With r2SCAN, we obtain for Rb2SiO3 (Cmcm) a crystal density of 3.72 g/cm³ and an energy of cohesion of 4.92 eV/atom.
Measurements on LaNi5 (P6/mmm) find a volume of 14.42 Å³/atom (diffraction). Calculations on CaCu5-type lanthanum pentanickel with r2SCAN yield a cell volume per atom of 14 Å3/atom.
With r2SCAN, we obtain for Al2BAs3 (No. 156) (uniaxially strained by +0.5% along [0001]) a softest optical mode frequency at q = 0 (negative if unstable) of 70.89 cm-1, a Tr(κL)/3 at room temperature of 35.42 W/m-K, a lattice contribution to the thermal conductivity normal to the c axis at room temperature of 37.55 W/m-K, a c-axis κ_lat at room temperature of 31.16 W/m-K and an isotopically pure lattice thermal conductivity κ_pure at room temperature, averaged over x, y and z of 35.60 W/m-K.
Calculations on the Mg_Si–N_O pair in quartz (silica) (No. 154) with HSE06 (remark: Mg_Si–N_O can rearrange into a lower defect) yield an E(−/2−) - E_VBM of 4.72 eV and an E_CBM - E(−/2−) of 3.06 eV.
With r2SCAN+D3(BJ)-ATM, we obtain for a neutral O vacancy (next to 2 Cu) in Ba3RuCu2O9 (P-3m1) (30-atom cell) a DOS within ~0.4 eV of EF of 0.414 states/eV per atom, a spin polarisation of the electronic states near the Fermi level of 53.59 %, a net spin magnetization integrated over the cell of 3.827 μB and a maximum local spin moment of 1.122 μB.
Calculations on TiPdZn2 (F-43m) with HSEsol yield a DOS within ~0.4 eV of EF of 0.365 states/eV per atom.
Calculations on C13H14N2O2S (P21) with r2SCAN+rVV10 yield a me* (DOS) of 2.1 mₑ, an effective density of states for electrons at room temperature of 7.7e+19 cm⁻³, a ΔE to next CB of 0.05 eV, a hole effective mass of 13 mₑ, a hole DOS effective mass of 7.6 mₑ and an effective density of states at the valence band edge at room temperature of 5.3e+20 cm⁻³.
With r2SCAN, we obtain for SrPtSb (No. 187) a superconducting pairing gap of 0.12 meV, a λL of 51 nm, a coherence length of 840 nm, a phonon-enhanced Sommerfeld coefficient of 5.0 mJ/(K² mol of formula units), a N_↑(EF) + N_↓(EF) of 0.46 per eV per atom and a ħω_p of 4.8 eV.
With r2SCAN+rVV10, we obtain for BaCuSe2 (No. 129) a wavelength at the reflectance minimum of 520 nm and a reflectivity at the dip of 12 %.
With PBEsol, we obtain for TaNbCr3Co (No. 10) (superlattice with 1/1 periodicity) a formation energy from the elements of -0.1 eV/atom.
Calculations on Li2CaI4 (No. 65) with r2SCAN+rVV10 yield a cell volume per atom of 32 Å3/atom.
With r2SCAN, we obtain for Sc2InN (No. 166) an elastic constant C11 of 220 GPa, an elastic constant C12 of 61.1 GPa, an elastic constant C13 of 48.7 GPa, an elastic constant C33 of 216 GPa, an elastic constant C44 of 65.2 GPa and an elastic constant C14 of 17.8 GPa.
With r2SCAN with HSE06 band edges, we obtain for S on O's site in Ti2O(PO4)2 (P-1) (site 2i at 0.13 0.78 0.98, in the growth that favours it most) an energy of formation for net charge +2 with the electron chemical potential at the VBM of -2.60 eV, an energy of formation for net charge +1 with the electron chemical potential at the VBM of -1.15 eV and an energy of formation for net charge 0 with the electron chemical potential at the VBM of 0.62 eV.
Calculations on CdTiWO6 (P-31c) with r2SCAN yield an orientationally averaged effective hole mass (harmonic average) of 1.043 mₑ.
Experiment gives unstrained C10H4N2S2 (P21/c) a volume of 12.86 Å³/atom (293 K, diffraction). Calculations on C10H4N2S2 (No. 14) ((010) biaxial strain, ε = +1%) with r2SCAN+rVV10 yield a cell volume per atom of 12 Å3/atom.
With r2SCAN, we obtain for the 99Ru Mössbauer effect in Y3Ru2Ga4 (No. 12) an isomer shift at Ru nuclei with respect to a metallic Ru absorber of -0.24 mm/s, a Ru quadrupole coupling constant of 0.31 mm/s, an EFG tensor eigenvalue Vzz for Ru of 3.98 ×10²¹ V/m² and a η of the EFG at Ru of 0.71.
Calculations on BaRhPdSn2 (No. 119) with r2SCAN yield a Ba 5d contribution to N(EF) in states per eV per Ba atom of 0.43, a Rh 4d contribution to N(EF) in states per eV per Rh atom of 0.93, a Pd 4d contribution to N(EF) in states per eV per Pd atom of 0.30, a Sn 5s contribution to N(EF) in states per eV per Sn atom of 0.054 and a Sn 5p contribution to N(EF) in states per eV per Sn atom of 0.56.
Calculations on Cs2KSb (No. 194) with r2SCAN+rVV10 yield an average Bader volume of Cs of 45.1 Å^3, an average Bader volume of K of 27.3 Å^3 and an average Bader volume of Sb of 73.7 Å^3.
With r2SCAN, we obtain for TiCrMnIr (No. 216) a slope of ln(magnetic moment) vs. ln(volume) of 1.01 and a K of 167 GPa.
Calculations on RhSbS (P213) with r2SCAN yield a largest squared electromechanical coupling factor for thickness-shear vibration of 0.1 %, a maximum e31,f of a clamped film of 0.14 C/m² and a maximum harvesting FOM (e31,f)²/(ε_0ε_r) of 0.1 GPa.
With r2SCAN+rVV10, we obtain for Fr4HgP2 (No. 166) an energy spacing of the two uppermost valence bands of 0.31 eV.
Calculations on MgMn2O(PO4)2 (No. 62) with r2SCAN+U yield an effective mass of electrons of 1.40 mₑ.
With PET-OMat-S (machine-learned potential), we obtain for Ta4Pt (No. 166) a softest optical mode frequency at q = 0 (negative if unstable) of 97.63 cm-1.
With r2SCAN+D3(BJ), we obtain for SiSTe (No. 166) a softest optical mode frequency at q = 0 (negative if unstable) of 23.97 cm-1.
With r2SCAN, we obtain for a random solid solution of (GaxRh1−x)2O3 (x = 0.75) (No. 167) an average first-neighbour Ga–O interatomic distance of 2.01 Å and an average first-neighbour Rh–O interatomic distance of 2.04 Å.
Calculations on hardystonite (Ca2ZnSi2O7) with r2SCAN yield a wavenumber of the most intense Raman band of 909 cm-1, an area % of the strongest Raman peak of 27, a scattering efficiency of the strongest Raman-active phonon of 28 ×10⁻⁹ per cm per sr, a Raman scattering efficiency dS/dΩ summed over all modes of 110 ×10⁻⁹ per cm per sr and an isotropic average of the electronic dielectric tensor of 2.88.
Calculations on Sr2GaSnBi (Pmmn) with r2SCAN+rVV10 yield a real permittivity ε′ at 633 nm of 10 and an ε2 at 633 nm of 16.
Calculations on RbCuScSe3 (No. 11) with r2SCAN+rVV10 yield a formation energy from the elements of -1.3 eV/atom.
Experiment gives MgRh (Pm-3m) a volume of 14.88 Å³/atom (diffraction). Calculations on CsCl-type MgRh (No. 221) with r2SCAN yield a cell volume per atom of 15 Å3/atom.
With PBEsol, we obtain for Gd3RhZn2 (No. 123) a calculated VBM–CBM gap of 0.0 eV.
With r2SCAN shifted to the HSE06 gap, we obtain for Bi2Cu(SeO3)4 (No. 14) a n (λ = 589 nm, E nearly ⊥ bc) of 1.95, a n (E ∥ b, λ = 589 nm) of 1.96 and a n (λ = 589 nm, E at 4° to c) of 2.03.
Calculations on La4Te2SeS (P2/m) with r2SCAN+rVV10 yield an elastic constant C46 of 27.2 GPa.